First-principles data

| compound | symmetry | functional | remark | result | experiment |
|---|---|---|---|---|---|
| RuWO5 | P-1 | r2SCAN+rVV10 | - | maximum atomic magnetic moment μ_max 1.03 μB; magnetisation μ0M 0.07 T; absolute DOS spin polarization at EF 30 % | - |
| Zn11VO12 | R3 | r²SCAN | the magnetic order is undecided | maximum atomic magnetic moment μ_max 1.49 μB; magnetisation μ0M 0.08 T; absolute DOS spin polarization at EF 9 %; energy of the lowest non-ferromagnetic order relative to the ferromagnetic state 1 meV per magnetic atom | - |
| MAX-phase Cr2GaN | - | GGA-PBEsol | - | maximum atomic magnetic moment μ_max 1.01 μB; magnetisation μ0M 0.00 T; absolute DOS spin polarization at EF 0.00 %; energy of the lowest non-ferromagnetic order relative to the ferromagnetic state -27 meV per magnetic atom | ordered moment = 1.56 μB (for Cr, 6 K, neutron powder diffraction) |
| Ni2Pt | P2_1/m | r²SCAN | - | maximum atomic magnetic moment μ_max 0.99 μB; magnetisation μ0M 0.63 T; absolute DOS spin polarization at EF 63 %; energy of the lowest non-ferromagnetic order relative to the ferromagnetic state 14 meV per magnetic atom | - |
| CrVS3 | R-3 | r²SCAN | - | maximum atomic magnetic moment μ_max 2.81 μB; magnetisation μ0M 0.27 T; energy of the lowest non-ferromagnetic order relative to the ferromagnetic state -36 meV per magnetic atom | - |
| Ti15CrC16 | Im-3m | r²SCAN | - | maximum atomic magnetic moment μ_max 1.73 μB; magnetisation μ0M 0.00 T; absolute DOS spin polarization at EF 0.00 %; energy of the lowest non-ferromagnetic order relative to the ferromagnetic state -32 meV per magnetic atom | - |
| Sc3Co8Sn | P3m1 | r²SCAN | - | maximum atomic magnetic moment μ_max 1.83 μB; magnetisation μ0M 0.79 T; absolute DOS spin polarization at EF 67 %; energy of the lowest non-ferromagnetic order relative to the ferromagnetic state 31.9 meV per magnetic atom | - |
| CrSb2O6 | P-3 | r2SCAN+U | - | maximum atomic magnetic moment μ_max 2.37 μB; magnetisation μ0M 0.00 T; energy of the lowest non-ferromagnetic order relative to the ferromagnetic state -4 meV per magnetic atom | - |
| Mg4VO5 | C2/c | r2SCAN+U | - | maximum atomic magnetic moment μ_max 2.20 μB; magnetisation μ0M 0.00 T; energy of the lowest non-ferromagnetic order relative to the ferromagnetic state -146 meV per magnetic atom | - |
| calcium-ferrite-type CaCr2O4 | - | r²SCAN | - | maximum atomic magnetic moment μ_max 2.39 μB; magnetisation μ0M 0.00 T; energy of the lowest non-ferromagnetic order relative to the ferromagnetic state -24 meV per magnetic atom | ordered moment = 2.88 μB (for Cr, 1.5 K, neutron powder diffraction) |